RbAuBr2Cl (C2/m) by r2SCAN+rVV10 shifted to the HSE06 gap => computed onset above band gap 0.09 eV, direct absorption at 589 nm 39 per μm, efficiency of an ideal solar cell 0.5 μm thick by direct absorption 21.2 %
AlAgO₂ (Pna2₁, #33), +4.5% uniaxial strain along [001] by mBEEF => volume 13.1 Å³ per atom [lab value: unstrained AlAgO2 (Pna21): volume = 12.73 Å³/atom (diffraction)]
Ca5(PO4)3 (P63/m) by DFT (r2SCAN) => reflectance (450 nm) 16 %, reflectance (550 nm) 9 %, reflectance (633 nm) 7 %, reflectance (650 nm) 7 %
rhombohedral Sb₂Te₃ (R-3m, #166) by rev-vdW-DF2 => isotropic shear modulus 22.0 GPa, elastic constant C11 74.6 GPa, elastic constant C12 17.9 GPa, elastic constant C13 23.5 GPa [lab value: shear modulus = 18 GPa (polycrystal, 300 K, resonant ultrasound)]
GdNaK₂Cl₆ (Fm-3m, #225) by r2SCAN+rVV10 => energy of formation -2.40 eV per atom
Ru₄Sr₂Si₃Ge (Amm2, #38), at 5 GPa by DFT-PBEsol => lowest optical phonon at the zone centre (negative if imaginary) 121.1 cm⁻¹
MoNbBaKO₆ (Fddd, #70), j: 0.2, double counting: following, bands: pbesol, kelvin: 600 by PBEsol+DMFT at 600 K with J = 0.2 eV => magnetic ions' share of the states at the poorer edge of the gap by DMFT, taken as 0 if there is no gap or a wide band sets it 0.00 %
GaYO₃ (C2/c, #15), electrons as charge carriers by HSE06 + SOC => highest power factor over relaxation time (300 K) 2.7 ×10¹⁰ W/(m K² s), highest power factor over relaxation time (600 K) 7.3 ×10¹⁰ W/(m K² s), highest power factor over relaxation time (900 K) 13 ×10¹⁰ W/(m K² s)
InAg₆Sr₂ (P-3m1, #164) by DFT (r2SCAN) => mean energy of a set of vacancies 0.79 eV
Ti₅BaO₁₁ (P2₁/c, #14) by PBE0 => lattice constant a 7.526 Å, lattice constant b 14.056 Å, lattice constant c 9.933 Å, cell angle β 130.31 degrees
cuspidine (Ca₄Si₂O₇F₂), substitutional Mn impurity at the Ca site (Mn_Ca), site 4e at 0.03 0.08 0.32 by r2SCAN with HSE06 band edges => zero phonon line (electron capture at charge +1) 4.03 eV, relaxation energy (electron capture at charge +1) 2.22 eV, mean phonon energy (electron capture at charge +1) 67 meV, classical barrier to nonradiative capture (electron capture at charge +1) 0.37 eV, emission peak if radiative (electron capture at charge +1) 1.82 eV, emission width at 300 K (electron capture at charge +1) 0.98 eV
SnIrCoMg (F-43m, #216), Mössbauer hyperfine parameters of 193Ir by DFT (r2SCAN) => isomer shift against Ir metal (Ir) -0.27 mm/s